Crystal & Space group & Case & observed & Method & Remark & Result \\
\hline
Sc₄Li₂Al₃Ga & Amm2 & - & - & WC & doubtful: it includes the strain energy of another functional's geometry & mixing enthalpy with respect to P4/mbm Sc₂LiGa₂ and P4/mbm Sc₂LiAl₂ 1.434 meV atom⁻¹ \\
Na₂BiInBr₆ & R3 & - & - & r2SCAN+rVV10 & - & magnitude of the In quadrupole coupling constant 26.3 MHz; position of the highest-frequency peak in the indium NQR spectrum 4.39 MHz \\
Sr₅CaTe₆ & C2/m & at T = 300 K & - & r2SCAN+rVV10 & - & phonon thermal conductivity (κph) 6.7 W/m·K; lattice thermal conductivity without isotope scattering 6.9 W/m·K; κph with boundary scattering for 100 nm grains 4.4 W/m·K; lattice thermal diffusivity 6.0 mm²/s; CV/V 1.12 MJ/(m³ K); heat-capacity-weighted phonon–phonon linewidth in per cent of frequency 0.96 \\
Ag₂HgSiSe₃Te(010) surface & Cm & 4.2 Å slab & - & hybrid DFT (HSE06) & - & calculated minimum vertical band gap 2.597 eV \\
cadmium bromide & R3̄m & - & - & r2SCAN+rVV10 & - & valence-band hole effective mass within the ab plane 2.6 m0; c-axis hole mass mh,c 3.0 m0 \\
CaMnTeO₆ & P312 & at T = 300 K & - & r2SCAN+U & - & phonon thermal conductivity (κph) 13 W/m·K; lattice thermal conductivity without isotope scattering 14 W/m·K; κph with boundary scattering for 100 nm grains 8.3 W/m·K; lattice thermal diffusivity 5.5 mm²/s; CV/V 2.40 MJ/(m³ K); heat-capacity-weighted phonon–phonon linewidth in per cent of frequency 0.78 \\
YGa₂ & P6/mmm & - & formation enthalpy -204.3 kJ/mol, or -0.7058 eV/atom (powder, high-temperature direct synthesis calorimetry) & DFT (r2SCAN) & - & ΔEf -0.77 eV/atom \\
Nb5N6 & P63/mcm & wavelength: 633, thickness: 10 & - & PBEsol, for the best-conducting or the mean polarisation & above a zero of ε1 at 0.62 eV that is too damped to count & ħω_p of the lowest plasmon (most conductive polarisation or polarisation average) 14.97 eV \\